First-principles data

Crystal	Symmetry	Theory	Log moment slope with log volume	Hydrostatic bulk modulus [GPa]	experiment
Th6Mn23-type Zr6Fe23	Fm-3m	r2SCAN	0.82	147	-
orthorhombic Ta3MnRu4	Pmmm, no. 47	r2SCAN	0.92	246	-
tetragonal FePt4CuGa2	P4/mmm, no. 123	r2SCAN	0.41	206	-
Y3CoSi2	Pnma	r2SCAN	2.38	76.9	-
triclinic BiMnVO5	P-1, no. 2	r2SCAN+U	0.00	55.7	-
MnTi2O4	I41/a	r2SCAN+U	0.20	163	-
orthorhombic VRhIrPt	Pmmm, no. 47	r2SCAN	3.72	289	-
rutile CrO2	P42/mnm	r2SCAN+U	0.99	243	bulk modulus 235 GPa (powder, high-pressure X-ray diffraction)
tetragonal Sr3Ru4O12	I4/mmm, no. 139	r2SCAN	0.10	174	-
Hf3NbFe4	P4/mmm	r2SCAN	2.56	163	-
orthorhombic CoRu4Ir	Amm2, no. 38	r2SCAN	2.47	314	-
monoclinic RbV2Br6	C2/m, no. 12	r2SCAN+U+rVV10	0.05	17.0	-
monoclinic VNi5	C2/m, no. 12	r2SCAN	17.8	229	-
orthorhombic Y3IrIn	Fmmm, no. 69	r2SCAN	2.54	66.2	-
HfFeNi4	F-43m	r2SCAN	0.60	198	-
monoclinic Y5Mg	Cm, no. 8	r2SCAN	0.66	39.7	-
orthorhombic La4SnBiO	Cmcm, no. 63	r2SCAN+rVV10	0.79	59.9	-
orthorhombic Mn3Co	Cmcm, no. 63	r2SCAN	0.70	112	-
Ti4In5Al2	P2/m	r2SCAN	5.92	89.9	-
CrFe3As4	Pm	r2SCAN	1.67	71.8	-
tetragonal MnPd7Te2	I4/mmm, no. 139	r2SCAN	0.11	131	-
Cr3NiAs4	P2/m	r2SCAN	0.91	106	-
CrPdPt2	P4/mmm	r2SCAN	0.68	208	-
tetragonal TiNi8	I4/mmm, no. 139	r2SCAN	1.70	212	-
monoclinic Y2WCrC3	Cm, no. 8	r2SCAN	8.99	149	-
Rh2FeSb	I4/mmm	r2SCAN	0.59	196	-
cubic TaNbFe2	Fm-3m, no. 225	r2SCAN	2.83	191	-
Co2MoAl	P4/mmm	r2SCAN	3.52	165	-
orthorhombic Ba6SrCa	Amm2, no. 38	r2SCAN	0.40	9.1	-
Ba4Sr4Ca5	I4/m	r2SCAN	-0.16	12.0	-
rhombohedral CaMnIn4S8	R3m, no. 160	r2SCAN	0.05	66.9	-
tetragonal Ce2Pt2In	P4/mbm, no. 127	r2SCAN	1.90	86.2	-